Calculated properties

Within PBEsol, NiAl (R3̄m, #166) is found to have a lowest optical-branch frequency at the BZ center (negative for an imaginary mode) of 101.3 cm-1, a mean linear expansion coefficient α at 300 K of 14.96 ppm/°C, a Grüneisen parameter at 300 K of 2.035, a C_P(T = 300 K) of 46.96 J/(mol K) and a standard entropy at 298.15 K of 54.44 J/(mol K). In experiments on NiAl (CsCl type, Pm-3m), the standard entropy is 12.93 cal/(mol K) (298 K). In experiments on NiAl (Pm-3m), the linear thermal expansion coefficient is 14.8 10⁻⁶/K (mean up to 800 C) and the heat capacity is 45.9 J/(mol K) (300 K).
NbO (Pm3̄m, #221) was studied in PBEsol, where its lowest optical-branch frequency at the BZ center (negative for an imaginary mode) equals 163.0 cm-1, its mean linear expansion coefficient α at 300 K equals 4.958 ppm/°C, its Grüneisen parameter at 300 K equals 1.449, its C_P(T = 300 K) equals 40.44 J/(mol K) and its standard entropy at 298.15 K equals 39.62 J/(mol K). In experiments on NbO (Pm-3m), the linear thermal expansion coefficient is 4.8 10⁻⁶/K (295 to 1123 K, quoted in a table), the heat capacity is 9.86 cal/(mol K) (298 K) and the standard entropy is 46 J/(mol K) (298 K).
Within PBEsol, cubic NiP₂ (Pa3̄, #205) (remark: doubtful: differences from other cells or methods may come from unequal k-meshes, smearings or other settings) is found to have a lowest optical-branch frequency at the BZ center (negative for an imaginary mode) of 159.6 cm-1, a mean linear expansion coefficient α at 300 K of 6.927 ppm/°C, a Grüneisen parameter at 300 K of 1.313, a C_P(T = 300 K) of 62.55 J/(mol K) and a standard entropy at 298.15 K of 57.18 J/(mol K). In experiments on it, the heat capacity is 66.96 J/(mol K) (cubic pyrite type, ceramic, 303.64 K, calorimetry with 4He cooling). In experiments on NiP2 (C2/c), the standard entropy is 73.3 J/(mol K) (298 K).
In2PAs (I-42d) was studied in PET-OMAD-S (machine-learned potential), where its lowest optical-branch frequency at the BZ center (negative for an imaginary mode) equals 56.55 cm-1, its mean linear expansion coefficient α at 300 K equals 3.800 ppm/°C, its Grüneisen parameter at 300 K equals 0.469, its C_P(T = 300 K) equals 93.00 J/(mol K) and its standard entropy at 298.15 K equals 143.04 J/(mol K).
AuGa₂ (Fm3̄m, #225) was studied in PBEsol, where its lowest optical-branch frequency at the BZ center (negative for an imaginary mode) equals 143.9 cm-1, its mean linear expansion coefficient α at 300 K equals 15.46 ppm/°C, its Grüneisen parameter at 300 K equals 1.875, its C_P(T = 300 K) equals 75.03 J/(mol K) and its standard entropy at 298.15 K equals 125.91 J/(mol K).
Within PET-OMAD-S (machine-learned potential), Li₂PdGa (F4̄3m, #216) is found to have a lowest optical-branch frequency at the BZ center (negative for an imaginary mode) of 158.1 cm-1, a mean linear expansion coefficient α at 300 K of 19.18 ppm/°C, a Grüneisen parameter at 300 K of 1.561, a C_P(T = 300 K) of 90.16 J/(mol K) and a standard entropy at 298.15 K of 112.60 J/(mol K).
ScAlN2 (P3m1) was studied in PET-OMAD-S (machine-learned potential), where its lowest optical-branch frequency at the BZ center (negative for an imaginary mode) equals 199.3 cm-1, its mean linear expansion coefficient α at 300 K equals 2.868 ppm/°C, its Grüneisen parameter at 300 K equals 0.588, its C_P(T = 300 K) equals 69.36 J/(mol K) and its standard entropy at 298.15 K equals 56.72 J/(mol K).
Within PET-OMAD-S (machine-learned potential), Ca₂Bi (I4/mmm, #139) is found to have a lowest optical-branch frequency at the BZ center (negative for an imaginary mode) of 52.46 cm-1, a mean linear expansion coefficient α at 300 K of 18.65 ppm/°C, an in-plane (⊥ c) coefficient of linear thermal expansion at 300 K of 22.45 ppm/°C, a CTE ∥ c at 300 K of 11.05 ppm/°C, a Grüneisen parameter at 300 K of 1.416 and a C_P(T = 300 K) of 74.28 J/(mol K).
Within PET-OMAD-S (machine-learned potential), D022 NbAl3 (I4/mmm) is found to have a lowest optical-branch frequency at the BZ center (negative for an imaginary mode) of 177.0 cm-1, a mean linear expansion coefficient α at 300 K of 15.20 ppm/°C, an in-plane (⊥ c) coefficient of linear thermal expansion at 300 K of 12.61 ppm/°C, a CTE ∥ c at 300 K of 20.39 ppm/°C, a Grüneisen parameter at 300 K of 2.226 and a C_P(T = 300 K) of 91.08 J/(mol K).
Cr2B (I4/mcm) was studied in PBEsol, where its lowest optical-branch frequency at the BZ center (negative for an imaginary mode) equals 19.85 cm-1, its mean linear expansion coefficient α at 300 K equals 5.975 ppm/°C, its Grüneisen parameter at 300 K equals 1.585, its C_P(T = 300 K) equals 59.28 J/(mol K) and its standard entropy at 298.15 K equals 50.79 J/(mol K). In experiments on Cr2B (phase not stated), the linear thermal expansion coefficient is 14.2 10⁻⁶/K (300 to 1300 K) and the heat capacity is 57.9 J/(mol K) (298 K).
Within PBEsol, LiPd (P6̄m2, #187) is found to have a lowest optical-branch frequency at the BZ center (negative for an imaginary mode) of 191.7 cm-1, a mean linear expansion coefficient α at 300 K of 14.72 ppm/°C, an in-plane (⊥ c) coefficient of linear thermal expansion at 300 K of 12.28 ppm/°C, a CTE ∥ c at 300 K of 19.60 ppm/°C, a Grüneisen parameter at 300 K of 1.455 and a C_P(T = 300 K) of 45.10 J/(mol K).
AgAl (P-6m2) was studied in PBEsol, where its lowest optical-branch frequency at the BZ center (negative for an imaginary mode) equals 136.6 cm-1, its mean linear expansion coefficient α at 300 K equals 18.11 ppm/°C, its in-plane (⊥ c) coefficient of linear thermal expansion at 300 K equals 21.34 ppm/°C, its CTE ∥ c at 300 K equals 11.66 ppm/°C, its Grüneisen parameter at 300 K equals 2.352 and its C_P(T = 300 K) equals 49.32 J/(mol K).
LaNi₂Si₂ (I4/mmm, #139) was studied in PET-OMAD-S (machine-learned potential), where its lowest optical-branch frequency at the BZ center (negative for an imaginary mode) equals 118.1 cm-1, its mean linear expansion coefficient α at 300 K equals 12.11 ppm/°C, its Grüneisen parameter at 300 K equals 1.782, its C_P(T = 300 K) equals 116.10 J/(mol K) and its standard entropy at 298.15 K equals 150.70 J/(mol K).
CaPt₅ (P6/mmm, #191) was studied in PET-OMAD-S (machine-learned potential), where its lowest optical-branch frequency at the BZ center (negative for an imaginary mode) equals 61.76 cm-1, its mean linear expansion coefficient α at 300 K equals 7.789 ppm/°C, its in-plane (⊥ c) coefficient of linear thermal expansion at 300 K equals 9.901 ppm/°C, its CTE ∥ c at 300 K equals 3.566 ppm/°C, its Grüneisen parameter at 300 K equals 1.907 and its C_P(T = 300 K) equals 146.28 J/(mol K).
rutile ZnF₂ was studied in PBEsol, where its lowest optical-branch frequency at the BZ center (negative for an imaginary mode) equals 56.35 cm-1, its mean linear expansion coefficient α at 300 K equals 6.872 ppm/°C, its Grüneisen parameter at 300 K equals 0.735, its C_P(T = 300 K) equals 65.46 J/(mol K) and its standard entropy at 298.15 K equals 76.53 J/(mol K). When it is measured, the linear thermal expansion coefficient is 9.8 10⁻⁶/K, the Grüneisen parameter is 0.97, the heat capacity is 65.65 J/(mol K) (rutile, 298 K) and the standard entropy is 73.68 J/(mol K) (298 K).
Within PBEsol, LuTl3 (Pm-3m) is found to have a lowest optical-branch frequency at the BZ center (negative for an imaginary mode) of 58.77 cm-1, a mean linear expansion coefficient α at 300 K of 21.60 ppm/°C, a Grüneisen parameter at 300 K of 2.200, a C_P(T = 300 K) of 104.52 J/(mol K) and a standard entropy at 298.15 K of 221.76 J/(mol K).
full-Heusler LiIrGa₂ (pressure: 12 GPa) was studied in PET-OMAD-S (machine-learned potential), where its lowest optical-branch frequency at the BZ center (negative for an imaginary mode) equals 182.2 cm-1, its mean linear expansion coefficient α at 300 K equals 9.613 ppm/°C, its Grüneisen parameter at 300 K equals 1.814, its C_P(T = 300 K) equals 90.44 J/(mol K) and its standard entropy at 298.15 K equals 118.12 J/(mol K).
Within PET-OMAD-S (machine-learned potential), half-Heusler TiCoSb (F-43m) is found to have a lowest optical-branch frequency at the BZ center (negative for an imaginary mode) of 231.7 cm-1, a mean linear expansion coefficient α at 300 K of 8.705 ppm/°C, a Grüneisen parameter at 300 K of 1.656, a C_P(T = 300 K) of 69.69 J/(mol K) and a standard entropy at 298.15 K of 85.41 J/(mol K).
L12 Pd₃Ti was studied in PET-OMAD-S (machine-learned potential), where its lowest optical-branch frequency at the BZ center (negative for an imaginary mode) equals 139.4 cm-1, its mean linear expansion coefficient α at 300 K equals 12.44 ppm/°C, its Grüneisen parameter at 300 K equals 2.585, its C_P(T = 300 K) equals 97.60 J/(mol K) and its standard entropy at 298.15 K equals 134.36 J/(mol K).
Within PBEsol, wurtzite GaSb (P63mc) is found to have a lowest optical-branch frequency at the BZ center (negative for an imaginary mode) of 38.03 cm-1, a mean linear expansion coefficient α at 300 K of 6.077 ppm/°C, an in-plane (⊥ c) coefficient of linear thermal expansion at 300 K of 5.792 ppm/°C, a CTE ∥ c at 300 K of 6.645 ppm/°C, a Grüneisen parameter at 300 K of 0.679 and a C_P(T = 300 K) of 47.78 J/(mol K). Experiment gives GaSb (F-43m) a Grüneisen parameter of 0.75 (high-temperature value, thermal expansion) and a heat capacity of 11.6 cal/(mol K) (298 K, calorimetry). Experiment gives GaSb (cubic, F-43m) a linear thermal expansion coefficient of 6.1 10⁻⁶/K (single crystal, 300 K). Experiment gives GaSb (zincblende, F-43m) a linear thermal expansion coefficient of 6.3 10⁻⁶/K (293 K).
Within PET-OMAD-S (machine-learned potential), AlB2-type TiB₂ (P6/mmm, #191) (pressure: 2.5 GPa) is found to have a lowest optical-branch frequency at the BZ center (negative for an imaginary mode) of 509.4 cm-1, a mean linear expansion coefficient α at 300 K of 5.485 ppm/°C, an in-plane (⊥ c) coefficient of linear thermal expansion at 300 K of 2.115 ppm/°C, a CTE ∥ c at 300 K of 12.23 ppm/°C, a Grüneisen parameter at 300 K of 1.416 and a C_P(T = 300 K) of 43.95 J/(mol K). Experimentally, TiB2 (P6/mmm) at ambient pressure has a linear thermal expansion coefficient of 7.5 10⁻⁶/K (approximate mean value) and a heat capacity of 10.58 cal/(mol K) (298 K). Experimentally, TiB2 (hexagonal, P6/mmm) at ambient pressure has a linear thermal expansion coefficient of 6.6 10⁻⁶/K (in the basal plane, 298 to 1273 K) and a linear thermal expansion coefficient of 8.6 10⁻⁶/K (along c, 298 to 1273 K).
Ru₂P (Fm3̄m, #225) was studied in PBEsol, where its lowest optical-branch frequency at the BZ center (negative for an imaginary mode) equals 207.3 cm-1, its mean linear expansion coefficient α at 300 K equals 6.953 ppm/°C, its Grüneisen parameter at 300 K equals 2.020, its C_P(T = 300 K) equals 70.56 J/(mol K) and its standard entropy at 298.15 K equals 87.39 J/(mol K).
ZrSi₂ (Cmcm, #63) was studied in PET-OMAD-S (machine-learned potential), where its lowest optical-branch frequency at the BZ center (negative for an imaginary mode) equals 161.5 cm-1, its mean linear expansion coefficient α at 300 K equals 8.908 ppm/°C, its Grüneisen parameter at 300 K equals 1.499, its C_P(T = 300 K) equals 66.45 J/(mol K) and its standard entropy at 298.15 K equals 69.45 J/(mol K). As measured, it has a linear thermal expansion coefficient of 8.6 10⁻⁶/K (293 to 1343 K) and a heat capacity of 64.71 J/(mol K) (298.15 K).
Within PBEsol, rutile OsO₂ is found to have a lowest optical-branch frequency at the BZ center (negative for an imaginary mode) of 153.4 cm-1, a mean linear expansion coefficient α at 300 K of 2.335 ppm/°C, a Grüneisen parameter at 300 K of 0.754, a C_P(T = 300 K) of 54.60 J/(mol K) and a standard entropy at 298.15 K of 52.14 J/(mol K). Measurements on it find a linear thermal expansion coefficient of 0 10⁻⁶/K (rutile, along c, 298 K), a heat capacity of 13.646 cal/(mol K) (298 K) and a standard entropy of 49.8 J/(mol K) (298.15 K).